DFT results

Ag7Co3 (C2/m)
functional: PET-OMat-S (machine-learned potential)
cell volume per atom: 16 Å³ per atom

Lu6Os6Ga16Si (R3m, #160)
functional: r²SCAN
cell volume per atom: 17 Å³ per atom

Fr3SiTe3 (C2/m, #12)
functional: r2SCAN+rVV10
cell volume per atom: 47 Å³ per atom

Co2NiIr2Al5 (P-1), P-1 order
functional: MACE-MPA-0 (machine-learned potential)
cell volume per atom: 13 Å³ per atom

TaNiTe2 (P3m1)
functional: r2SCAN+rVV10
cell volume per atom: 24 Å³ per atom

Po6Bi4As2Se3 (C2/m, #12)
functional: r2SCAN+D3(BJ)
cell volume per atom: 33 Å³ per atom

Na2LaAcTe4 (P2/m, #10)
functional: r2SCAN+rVV10
cell volume per atom: 35 Å³ per atom

Sn5PbTe6 (P-31m, #162)
functional: PBEsol
cell volume per atom: 32 Å³ per atom

AlInGa2N2As2 (Pm, #6), under biaxial strain of +4.5% in the (001) plane
functional: r²SCAN
cell volume per atom: 18 Å³ per atom

Ba3Ca3Cr2N8 (P2_12_12_1, #19)
functional: r²SCAN
cell volume per atom: 17 Å³ per atom

HfTa3CN3 (Pm-3m, #221)
functional: LDA
cell volume per atom: 11 Å³ per atom

ZrCoPd2 (Pm, #6)
functional: r²SCAN
cell volume per atom: 15 Å³ per atom

YFeSi3 (I4mm, #107)
functional: r²SCAN
cell volume per atom: 16 Å³ per atom

FeNi6Pd2 (C2/m, #12)
functional: r²SCAN
cell volume per atom: 12 Å³ per atom

YbZnN (P4/nmm, #129)
functional: r²SCAN
cell volume per atom: 14 Å³ per atom

MoAlSi (Fdd2)
functional: r²SCAN
cell volume per atom: 14 Å³ per atom

TaV (Pm-3m, #221), superlattice with 1/1 periodicity
functional: PBEsol
cell volume per atom: 15 Å³ per atom

TiIrGe (P-6m2, #187), uniaxially strained by -0.75% along [0001]
functional: r²SCAN
cell volume per atom: 15 Å³ per atom

MoPd4 (R-3m, #166)
functional: BEEF-vdW
cell volume per atom: 16 Å³ per atom

La4Bi3Te (P2/c, #13), under biaxial strain of +1% in the (100) plane
functional: HISS
cell volume per atom: 36 Å³ per atom

Zn2In3 (P-3m1, #164)
functional: HSE06
cell volume per atom: 23 Å³ per atom

Co3RhSi2 (P2_1/m, #11)
functional: r²SCAN
cell volume per atom: 11 Å³ per atom

La3Mo2O10 (P1)
functional: r2SCAN+U
cell volume per atom: 14 Å³ per atom

CuS2C2O6F6 (P-1, #2), uniaxially strained by -1% along [010]
functional: SevenNet-0+D3(BJ) (machine-learned potential)
cell volume per atom: 13 Å³ per atom
measured: unstrained CuS2C2O6F6 (P-1): volume 13.02 Å³/atom (diffraction)

ScBiS3 (R3c, #161), uniaxially strained by +0.8% along [1-100]
functional: HSE06
cell volume per atom: 24 Å³ per atom

NbPdAl2 (P4/mmm, #123)
functional: r²SCAN
cell volume per atom: 15 Å³ per atom

monoclinic barium bismuth oxide (C2/m, #12), uniaxially strained by +1.5% along [001]
functional: MACE-MPA-0 (machine-learned potential)
cell volume per atom: 17 Å³ per atom
measured: unstrained BaBiO3 (C2/m): volume 16.42 Å³/atom (diffraction)

CaNiRuGe2 (I-4m2)
functional: r2SCAN+rVV10
cell volume per atom: 17 Å³ per atom

V4O2HF7 (P1, #1)
functional: HISS
cell volume per atom: 12 Å³ per atom

Ta2RuCo (P4/mmm, #123), under an applied pressure of 12 GPa
functional: PBEsol
cell volume per atom: 14 Å³ per atom

Pt6Ag2Zn (Fmmm, #69), under biaxial strain of +1.2% in the (001) plane
functional: HISS
cell volume per atom: 15 Å³ per atom

Fe2Ni7Zn2 (P-1, #2)
functional: r²SCAN
cell volume per atom: 11 Å³ per atom